Computed values

[DFT (r2SCAN)] SnGa3Ni2La2 [Cmmm]: 5d-projected electron count per La site in the occupied bands = 2.1, La 5d-band center vs. EF (occupied states) = -2.18 eV, 4f-projected electron count per La site in the occupied bands = 0.2, La 4f-band center vs. EF (occupied states) = -1.47 eV, 3d-projected electron count per Ni site in the occupied bands = 8.9, Ni 3d-band center vs. EF (occupied states) = -1.93 eV
[DFT (r2SCAN)] InCaSrN [Cmcm]: magnitude of CQ(Ca) = 3.74 MHz, Ca NQR frequency ν_NQR (highest line) = 0.783 MHz, indium electric field gradient (Vzz) = 18.9 ×10²¹ V/m², In quadrupolar asymmetry parameter ηQ = 0.35, magnitude of CQ(In) = 352 MHz, In NQR frequency ν_NQR (highest line) = 58.1 MHz
[r2SCAN with HSE06 band edges] AlMgLa3S7 [P63], vacant magnesium site (Va_Mg), in the growth that favours it most (remark: further charges may be stable): defect formation energy ΔHD,q (q = +2, EF = EV) = 0.59 eV, defect formation energy ΔHD,q (q = 0, EF = EV) = 1.65 eV, defect formation energy ΔHD,q (q = -2, EF = EV) = 2.96 eV
[r2SCAN+rVV10] Rb2Ce2USe6 [C2/m]: minimum U–Se interatomic distance = 2.85 Å, minimum Ce–Se interatomic distance = 2.97 Å, minimum Rb–Se interatomic distance = 3.45 Å
[r2SCAN+rVV10] C11H11N3O4 [P-1]: formation energy = -0.30 eV/atom
[r2SCAN+U] Cs2MnP4O12 [P21/c]: electron band mass = 0.50 m_0
[DFT (r2SCAN)] ZrMnO4 [I41md] (remark: not an altermagnet): degree of spin polarisation of a current flowing in the best direction = 0.00 %, max. AM spin splitting = 0.00 eV, average altermagnetic (AM) splitting of opposite-spin bands = 0.000 eV
[DFT (r2SCAN)] HfY5N6 [C2/m]: 450 nm reflectance = 25 %, 550 nm reflectance = 17 %, 633 nm reflectance = 10 %, 650 nm reflectance = 8 %
[DFT (r2SCAN)] Ce2MnO2Te2 [C2/m]: volume = 22.3 Å3/atom
[DFT (r2SCAN)] BeZnSi2N4 [Pc]: B0 = 221 GPa
[r2SCAN+U shifted to the HSE06 gap] VF2 [P42/mnm]: ordinary refractive index at 589 nm = 1.57, refractive index at 589 nm for light polarized along c = 1.58
[r2SCAN+U] CeAgRbBr5 [C2/c]: magnetization = 0.038 T
[DFT-PBEsol] Al3Ru2 [I4/mmm], +2% uniaxial strain along [100]: DOS within ~0.2 eV of EF = 0.276 states/eV per atom, energy relative to the unstrained structure = 4.302 meV/atom, uniaxial stress (tension positive) = 5.107 GPa
[r2SCAN+rVV10] monoclinic zirconium tritelluride (101)/monoclinic hafnium oxide (111) stack, fit 2 (remark: this method failed a lab check: work of separation): work of separation (WoS) = 0.403 J/m2
[Stillinger-Weber (force field)] zinc-blende CdTe [F-43m]: volume = 34.4 Å3/atom [experiment: volume 34.01 Å³/atom (diffraction)]
[r2SCAN+rVV10] ZrUK2S6 [P21/c]: potassium electric field gradient (Vzz) = 0.64 ×10²¹ V/m², K quadrupolar asymmetry parameter ηQ = 0.79, magnitude of CQ(K) = 0.937 MHz, K NQR frequency ν_NQR (highest line) = 0.515 MHz, zirconium electric field gradient (Vzz) = 0.134 ×10²¹ V/m², Zr quadrupolar asymmetry parameter ηQ = 0.73
[DFT (r2SCAN)] Sr3Sc4O9 [R3]: theoretical minimum direct band gap = 4.11 eV
[DFT (r2SCAN)] Al3Sc2Y [P4/mmm]: yttrium electric field gradient (Vzz) = -1.67 ×10²¹ V/m², Y quadrupolar asymmetry parameter ηQ = 0.00, scandium electric field gradient (Vzz) = 0.18 ×10²¹ V/m², Sc quadrupolar asymmetry parameter ηQ = 0.00, magnitude of CQ(Sc) = 0.950 MHz, Sc NQR frequency ν_NQR (highest line) = 0.204 MHz
[r2SCAN+rVV10] Sr6PS2Br3 [C2/m]: formation energy = -2.00 eV/atom
[DFT (r2SCAN)] Pd2Au3Sn2 [C2/m]: Re εr at 633 nm wavelength = -10, imaginary part of the dielectric function at 633 nm = 18
[r2SCAN+rVV10] CH5B9Br5Cs [P4/nmm]: modulus of rigidity = 5.8 GPa, E = 15.0 GPa, ν = 0.30, crystallographic density Dx = 2.95 g/cm³, bulk modulus = 12.2 GPa, AU = 1.2
[PET-MAD-S 1.6 (machine-learned potential)] In4NP2As [R3m]: B0 = 71 GPa
[r2SCAN+rVV10] LuBi3O4Cl4 [Amm2]: theoretical min. direct gap (incl. SOC) = 2.80 eV
[r2SCAN+rVV10 with HSE06 band edges] AlSr3Sb3 [Cmce], interstitial antimony (Sb_i), in the growth that favours it most: defect formation energy ΔHD,q (q = +3, EF = EV) = 1.72 eV, defect formation energy ΔHD,q (q = +2, EF = EV) = 1.50 eV, defect formation energy ΔHD,q (q = +1, EF = EV) = 1.43 eV, defect formation energy ΔHD,q (q = 0, EF = EV) = 2.19 eV, defect formation energy ΔHD,q (q = -1, EF = EV) = 2.68 eV